Computed values

Crystal  Symmetry  System  Method  Remark  Result  experimental value
rhombohedral scandium hafnium nitride Sc4HfN4  R-3m  -  hybrid DFT (HSE06)  -  calculated energy band gap 0.0 eV  -
HfFe2Pt5  I4/mmm  -  DFT (r2SCAN)  -  first-step mass gain due to S uptake 12.7 %  -
rhombohedral BaSrPdGa intermetallic  R3m  -  r2SCAN+rVV10  -  width of the hyperbolic region 0.00 eV; interband ε2 averaged over 800–2500 nm 29  -
tetragonal titanium telluride Ti3Te2  I4/mmm  -  r2SCAN+rVV10  -  E_exfol 26.8 meV/Å^2; exfoliation energy E_exf (dispersion term omitted) 6.9 meV/Å^2  -
CuMg2GaSe4  I-42m  -  DFT (r2SCAN)  -  per-axis rms displacement of Cu atoms from equilibrium at 0 K 0.056 Å; per-axis rms displacement of Mg atoms from equilibrium at 0 K 0.060 Å; per-axis rms displacement of Ga atoms from equilibrium at 0 K 0.045 Å; per-axis rms displacement of Se atoms from equilibrium at 0 K 0.044 Å  -
Rb2Tl2HgBr6  C2/m  -  hybrid DFT (HSE06)  -  calculated energy band gap 2.8 eV  -
Pr2ZrSe5  Pnma  -  hybrid DFT (HSE06)  4f levels left out  calculated Eg (direct) 1.38 eV  -
cubic strontium zinc titanium oxide Sr4ZnTi3O12  Im-3m  -  DFT (r2SCAN)  -  calculated energy band gap 0.0 eV  -
orthorhombic calcium zinc silicide Ca2ZnSi3(111) surface  Fmmm  terminated by 2 Si over 2 Ca  DFT (r2SCAN)  -  surface relaxation Δz of the outer Si atoms (relative to the slab center, outward positive) -0.09 Å  -
YAsTe  P4/nmm  -  r2SCAN+rVV10  -  N(EF) with SOC 0.34 per eV per atom  -
orthorhombic Cr1 Ga2 Hf6 Mn3 N2  Ima2  -  r2SCAN+DMFT at 600 K with a fixed double counting  -  spectral weight on magnetic ions normalised to the total at the poorer edge of the DMFT energy gap, assigned 0 if there is no gap or a broad band sets it 0.00 %  -
hexagonal GaN  -  -  PET-OMat-S (machine-learned potential)  -  atomic volume 12 Å3/atom  volume = 11.52 Å³/atom (diffraction)
CaMg14CoO16  P4/mmm  -  r2SCAN+U  -  B0 162 GPa  -
a-ZnO-SnO2-In2O3 (19.1 mol% SnO2 and 6.4 mol% In2O3, balance ZnO)  -  -  r2SCAN+rVV10  a learned potential made the glass; this method failed its lab check; its conductivities tend to be low  thermal conductivity (Allen-Feldman, 100 K) 0.469 W/mK; thermal conductivity (Allen-Feldman, 150 K) 0.605 W/mK; thermal conductivity (Allen-Feldman, 200 K) 0.697 W/mK; thermal conductivity (Allen-Feldman, 250 K) 0.759 W/mK; thermal conductivity (Allen-Feldman, 400 K) 0.853 W/mK; thermal conductivity (Allen-Feldman, 500 K) 0.880 W/mK  -
Ac(OH)2Cl  Pnma  -  DFT (r2SCAN)  -  b-axis hole effective mass 1.3 m_e; mh* along a 2.1 m_e; hole effective mass along the c axis 2.3 m_e  -
Ca8Cd3Ag  P422  -  DFT-PBEsol  -  atomic volume 32 Å3/atom  -
triclinic C4 K3 N4 O2 Re1  P-1  electrons in the conduction band  r2SCAN + spin-orbit coupling  The electrons are so heavy that they may hop rather than move in bands, which the calculation assumes  thermopower at 600 K for a doping level of 1e+18 cm⁻³ -768 μV K⁻¹; thermopower at 600 K for a doping level of 1e+19 cm⁻³ -570 μV K⁻¹; thermopower at 600 K for a doping level of 1e+20 cm⁻³ -370 μV K⁻¹; thermopower at 600 K for a doping level of 1e+21 cm⁻³ -162 μV K⁻¹  -
rhombohedral rhodium fluoride RhF3(10-10) surface  R-3c  terminated by RhF3 over RhF3, from the bulk band edges  DFT (r2SCAN)  -  valence band maximum below the vacuum level 6.8 eV  -
monoclinic Mo2Pt intermetallic  C2/m  -  DFT (r2SCAN)  -  L* 84; a* (CIELAB colour) 0.00; CIELAB yellow-blue coordinate b* 2; chroma C* 2  -
Ti2Pd2Cu2InAl  P-4m2  -  DFT (r2SCAN)  metallic, and in good metals electrons carry most of the heat  electronic thermal conductivity at room temperature from the Wiedemann–Franz law (PBEsol) 17 W/mK; K/G 3.22; longitudinal elastic wave velocity (vl) 5.19 km/s; transverse acoustic velocity 2.43 km/s; mean sound speed 2.74 km/s; θ_Debye 331 K; minimum lattice thermal conductivity 0.92 W/mK  -
pyrite-type MgSe2  -  point defect As_Se, in the growth environment that most promotes this defect  r2SCAN with HSE06 band edges  -  E_form at the VBM (q = -1) 3.01 eV  -
orthorhombic Br1 I2 Tl3  Immm  -  DFT (r2SCAN)  -  Eg (r2SCAN, no SOC) 2.28 eV  -
rhombohedral scandium indium sulfide Sc3InS6  R3  -  DFT (r2SCAN)  -  Kurtz–Perry effective second-harmonic generation coefficient dKP 7.80 pm/V; d_max for E(2ω) ∥ E(ω) 9.58 pm/V; Miller's delta 0.028 pm/V  -
1T-HfS2  -  -  PET-OMAD-S+D3(BJ) (machine-learned potential)  -  atomic volume 20 Å3/atom  -
orthorhombic Hf4PdCu intermetallic  Cmmm  -  DFT (r2SCAN)  -  11 component of the elastic stiffness tensor in Voigt notation 196 GPa; 12 component of the elastic stiffness tensor in Voigt notation 114 GPa; 13 component of the elastic stiffness tensor in Voigt notation 96.0 GPa; 22 component of the elastic stiffness tensor in Voigt notation 177 GPa; 23 component of the elastic stiffness tensor in Voigt notation 114 GPa; 33 component of the elastic stiffness tensor in Voigt notation 196 GPa  -
tetragonal La2Rh4Sn3Bi intermetallic  P-4m2  -  DFT (r2SCAN)  -  N(EF) with SOC 0.60 per eV per atom  -
tetragonal strontium titanium nickel arsenide SrTiNiAs2(100) surface  I-4m2  5.9-Å-thick slab  HSEsol  doubtful  spin polarization ratio near the Fermi energy -52.80 %  -
film of Fm-3m Rb2TeCl6(110) on I-42d CuAlS2(110)  -  -  r2SCAN+rVV10 with HSE06 band edges  -  valence band offset of Rb2TeCl6 with respect to CuAlS2 -1.82 eV; conduction band offset of Rb2TeCl6 with respect to CuAlS2 -1.88 eV  -
cubic Pt2ZrIn intermetallic  Fm-3m  -  DFT (r2SCAN)  -  formation energy -0.9 eV/atom  -
monoclinic rubidium zinc uranium telluride RbZnUTe3  P21/m  -  r2SCAN+rVV10  -  magnetic moment on the uranium atom 2.76 Bohr magnetons  -
rhombohedral ordered MgTe0.25Se0.75  R3m  -  r2SCAN+rVV10 and r2SCAN  -  highest longitudinal piezoelectric constant e 0.27 C/m²; max. longitudinal piezo coefficient d 5.4 pC/N; maximum shear piezoelectric response d_shear 9.1 pC/N; magnitude of the piezoelectric charge constant under hydrostatic pressure 0.4 pC/N; maximum longitudinal piezoelectric voltage coefficient 86.4 mV m/N; highest thickness coupling coefficient k_t² 1.5 %  -
Al3NPAs  Imm2  -  PET-MAD-S 1.6 (machine-learned potential)  -  atomic volume 17 Å3/atom  -